Calculations on GaAl$_{2}$As$_{3}$ in P3m1 with DFT (PBE) (remark: doubtful) yield a static dielectric constant of 13.3.
With hybrid DFT (HSE06), we obtain for FePSe in P2$_{1}$2$_{1}$2 a computed band gap of 1.58 eV.
With r2SCAN+U, we obtain for NiFeF5 in C2 a density of 4.32 g/cm³ and an energy above competing phases of 55 meV/atom.
With DFT (r2SCAN), we obtain for the (111) surface plane of ThTl$_{3}$ in Pm-3m a surface energy of 0.71 J/m2.
With a Pourbaix diagram (r2SCAN, with tabulated energies of ions and oxides), we obtain for PrSmThAl$_{4}$ in Imm2 (pH: 7) a driving force to decompose in water at pH 7 and 0 V of 4.91 eV per atom, a share of its atoms other than O and H that dissolve or leave as gas at pH 7 and 0 V of 29 % and a volume of the solids with oxygen that it turns into at pH 7 and 0 V, over its own of 1.3.
Calculations on ordered Hf$_{0.25}$Ti$_{0.75}$O$_{2}$ in Immm (+1.5% uniaxial strain along [010], other dimensions held) with DFT (r2SCAN) (remark: doubtful) yield an electron effective mass of 1.13 m_e.
Calculations on Sn5Sb4Te3 in P3m1 (wavelength: 633, thickness: 10) with DFT (r2SCAN) yield a least plasma energy over polarisations of 4.22 eV, a ratio of the second-greatest to the greatest of the three principal plasma energies of 1, a reflectance at 633 nm of 77 %, a plasmonic quality −ε1/ε2 at 633 nm of 0.81, a lightness L* of 91 and a redness a* of -1.
Calculations on BaPb3S4 in I4/mmm with r2SCAN+rVV10 yield a formation energy of -1.10 eV/atom.
Calculations on Zr$_{3}$SiO$_{8}$ in Immm (on the lattice of Sn3SiO8) with SCAN yield a computed band gap of 3.16 eV.
Calculations on ScAu3 in P63/mmc with rev-vdW-DF2 yield a density of states within about 0.4 eV of the Fermi level of 0.522 states/eV per atom.
With DFT (r2SCAN), we obtain for NpCoB$_{4}$ in P4/mmm a largest atomic moment of 3.17 μB, a magnetisation of 0.73 T and a size of the spin polarisation at Fermi level of 33 %.
Calculations on ordered ZnS$_{0.5}$Se$_{0.5}$ in P3m1 (-0.8% biaxial strain in the (0001) plane) with DFT (PBEsol) yield a lowest optical phonon at the zone centre (negative if imaginary) of 58.54 cm⁻¹.
With revPBE, we obtain for O3-NaRhO$_{2}$ (-1.5% biaxial strain in the (0001) plane) a computed smallest direct gap of 1.326 eV. As measured, unstrained NaRhO2 (R-3m) has a band gap of 1.8 eV (298 K, UV-vis diffuse reflectance).
Calculations on NaNbS$_{2}$ in R3m with r2SCAN+rVV10 yield a magnetic moment of 0.00 μB/atom.
With DFT (r2SCAN), we obtain for CaCuTeF in P4/nmm a density of 5.52 g/cm³, an energy above competing phases of 43 meV/atom and a cohesive energy of 4.33 eV/atom.
With DD-r2SCANH, we obtain for Be$_{2}$BO$_{2}$(BO$_{3}$) in Ima2 a computed band gap of 9.75 eV.
With DFT (PBE), we obtain for LaCu3O4 in Pm-3n a density of 6.72 g/cm³, an energy above competing phases of 54 meV/atom, a cohesive energy of 4.80 eV/atom and a states at Fermi level of 0.47 per eV per atom.
Calculations on manganese hexafluorozirconate (MnZrF$_{6}$) in R-3 with DFT (r2SCAN) yield a density of 3.32 g/cm³ and a cohesive energy of 5.38 eV/atom. Experiment gives MnZrF6 (R-3) a density of 3.18 g/cm³ (hexagonal, LiSbF6 type, X-ray density).
With a calculation of effective masses (r2SCAN on HSE06's structure, without spin-orbit coupling), we obtain for fergusonite YNbO4 in C2/c a mean hole mass in r2SCAN of 2.19 mₑ, a density-of-states mass of the electrons of 3.64 mₑ, an electron mass in the lightest direction of 1.09 mₑ, an electron mass in the heaviest direction of 3.31 mₑ, an electrons' distance to the next band at their edge of 0.28 eV and a density-of-states mass of the holes of 2.52 mₑ.
Calculations on Ni$_{8}$H in P-3m1 with DFT (r2SCAN) yield a largest atomic moment of 0.81 μB, a magnetisation of 0.00 T, a size of the spin polarisation at Fermi level of 0.0 % and a lead of parallel spins over the best other order of -5 meV per magnetic atom.
With PET-MAD, harmonic (on a structure that the potential relaxed and DFT didn't), we obtain for Cs$_{3}$KHgSe$_{3}$ in P-62c a lowest optical phonon at Γ (negative if imaginary) by a learned potential of -42 cm⁻¹, a highest phonon at Γ without the LO shift by a learned potential of 183 cm⁻¹, a lowest phonon among the waves that double the cell (negative if imaginary) by a learned potential of -34 cm⁻¹, a most imaginary phonon (negative, or 0 if there is none) by a learned potential of -42 cm⁻¹ and a top of the phonon spectrum by a learned potential of 192 cm⁻¹.
Calculations on sodium yttrium sulfide (NaYS$_{2}$) in R-3m with WC yield a bulk modulus of 48 GPa.
With DFT (r2SCAN), we obtain for TaVN$_{2}$ in P-6m2 a magnetic moment of 0.00 μB/atom.
Calculations on CuFe$_{5}$O$_{8}$ in R-3m with DFT (r2SCAN) yield a largest atomic moment of 3.73 μB, a magnetisation of 0.40 T, a size of the spin polarisation at Fermi level of 100 % and a lead of parallel spins over the best other order of -322.4 meV per magnetic atom. Experimentally, Cu0.5Fe2.5O4 (alloy, spinel, Fd-3m) has a saturation moment per atom of 0.723 μB (polycrystal, quenched from 1150 °C).